Computed values

Calculations on K$_4$Ge$_9$O$_{20}$ (No. 88) with HSE06 yield a computed band gap of 5.17 eV.

In the lab, SrPd2P2 (I4/mmm) shows a volume of 17.48 Å³/atom (diffraction). Calculations on SrPd$_2$P$_2$ (No. 139) with r2SCAN yield a volume of 17.6 Å³/atom.

With r2SCAN, we obtain for MgZrPd$_4$Zn$_2$ (No. 123) a nearest neighbours (Mg–Pd) of 2.70 Å, a nearest neighbours (Pd–Zn) of 2.70 Å and a nearest neighbours (Zr–Pd) of 2.75 Å.

Calculations on Sr$_2$CaAs$_2$ (No. 72) with HSE06+SOC yield a undoped Seebeck coefficient with scattering by density of states (900 K) of -875 μV/K.

Calculations on Ce$_2$MgNi$_2$ (No. 127) with r2SCAN yield a field gradient Vzz (Mg) of 0.72 ×10²¹ V/m², a field gradient's asymmetry (Mg) of 0.00, a quadrupole coupling size (Mg) of 3.49 MHz, a highest NQR line (Mg) of 1.05 MHz, a field gradient Vzz (Ni) of 4.69 ×10²¹ V/m² and a field gradient's asymmetry (Ni) of 0.41.

With r2SCAN, we obtain for BaPa$_4$O$_{10}$ (No. 139) an electrons per atom (filled shells, Ba 5p) of 5.8, a band centre from the Fermi level (filled shells, Ba 5p) of -13.11 eV, an electrons per atom (filled shells, Pa 6d) of 1.5, a band centre from the Fermi level (filled shells, Pa 6d) of -6.58 eV, an electrons per atom (filled shells, Pa 5f) of 1.6 and a band centre from the Fermi level (filled shells, Pa 5f) of -3.93 eV.

With r2SCAN, we obtain for hexagonal InGaO$_3$ (No. 194) a shear modulus of 83 GPa and a Young's modulus of 218 GPa.

With r2SCAN, we obtain for distrontium stannate (Sr$_2$SnO$_4$) (No. 138) (remark: without LO-TO splitting) a highest zone-center phonon of 762 cm-1.

Calculations on Y$_6$SnTe$_2$Se$_3$ (No. 12) with r2SCAN+rVV10 yield a field gradient Vzz (Sn) of -1.47 ×10²¹ V/m², a field gradient's asymmetry (Sn) of 0.27, a field gradient Vzz (Te) of 4.43 ×10²¹ V/m² and a field gradient's asymmetry (Te) of 0.04.

Calculations on KNaBaSn (No. 216) with HSE06 (remark: doubtful: it includes the strain energy of another functional's geometry) yield a formation energy of -0.33 eV/atom.

Calculations on Sc$_6$Ni$_2$PdZn$_3$ (No. 65) with HSE06 yield a volume of 17.7 Å³/atom.

Calculations on Cu$_3$AgGe$_2$S$_6$ (No. 1) with HSE06 (remark: doubtful: it includes the strain energy of another functional's geometry) yield a formation energy of -0.37 eV/atom.

With r2SCAN, we obtain for Ti6FeGa2 (P-62m) a colour CIELAB (L*) of 77, a colour CIELAB (a*) of -1, a colour CIELAB (b*) of 3 and a colour CIELAB (C*) of 3.

Calculations on Ru$_3$Pt (No. 221) with PET-OMAD-S (machine-learned potential) yield a volume of 13.7 Å³/atom.

With r2SCAN, we obtain for amorphous Si55Al45 oxynitride with 39% N (remark: a learned potential made the glass) a static dielectric constant of 7.442.

With r2SCAN, we obtain for Hf$_3$Ni$_4$As$_4$ (No. 6) a states at the Fermi level of 0.14 per eV per atom.

With r2SCAN, we obtain for the (110) surface of MnSc2Se4 (Fd-3m) (ending in half a plane of Se over half a plane of Sc, half a plane of Se and MnScSe2, from the bulk band edges) a surface electron affinity of 4.64 eV.

Calculations on Ta$_2$IrGe$_2$ (No. 127) with MACE-MPA-0 (machine-learned potential) yield an elastic constant C44 of 104.3 GPa, a Poisson's ratio (Hill average) of 0.297, a longitudinal speed of sound in a polycrystal of 4.616 km/s, a transverse speed of sound in a polycrystal of 2.479 km/s and an elastic Debye temperature of 325.6 K.

Calculations on SrGe$_2$O$_3$S$_2$ (No. 14) with r2SCAN shifted to the HSE06 gap yield an onset of direct absorption at 1 per μm of 3.99 eV, a computed onset above band gap of 0.15 eV, an onset of direct absorption at 10 per μm of 4.93 eV, a direct absorption at 589 nm of 0.00 per μm and an efficiency of an ideal solar cell 0.5 μm thick by direct absorption of 0.1 %.

Calculations on Ho4Po3S4 (C2/m) with r2SCAN+rVV10 yield a mean Bader basin volume (Ho) of 16.1 Å³, a mean Bader basin volume (Po) of 42.8 Å³ and a mean Bader basin volume (S) of 27.7 Å³.

With r2SCAN, we obtain for a random solid solution of AgGa$_x$Al$_{1-x}$O$_2$ (x = 0.9) (No. 166) a mixing energy of 1.6 meV/atom, an interaction parameter of 0.072 eV per shared site, a density of 7.18 g/cm³ and a volume above Vegard's law of 0.0 %.

Calculations on Ge$_3$Sb$_2$O$_9$ (No. 176) with r2SCAN+rVV10 and r2SCAN yield a strongest Raman line of 189 cm-1, a strongest Raman line percent of area of 22, a strongest Raman line efficiency of 320 ×10⁻⁹ per cm per sr, a total Raman efficiency of 1400 ×10⁻⁹ per cm per sr and a mean electronic permittivity of 3.55.

Calculations on BaMgBiF (No. 129) with r2SCAN+rVV10 and r2SCAN yield a strongest infrared line of 218 cm-1, a strongest infrared line's intensity of 439 km/mol, a total infrared intensity of 1206 km/mol and a highest polar longitudinal frequency of 300 cm-1.

With r2SCAN+SOC, we obtain for SrCaZnSbAs (No. 36) (remark: The undoped crystal's own electrons and holes change the coefficient by 10 μV/K or more up to 10¹⁸ per cm³ at 900 K, and the second set's often at heavier doping and lower temperature too. Those values hang on the gap, and on giving electrons and holes the same relaxation time. r2SCAN usually makes a gap too narrow. HSE06 gives these bands a gap of 0.83 eV) a undoped Seebeck coefficient (c, 300 K) of 474 μV/K, a undoped Seebeck coefficient (c, 600 K) of 225 μV/K and a undoped Seebeck coefficient (c, 900 K) of 157 μV/K.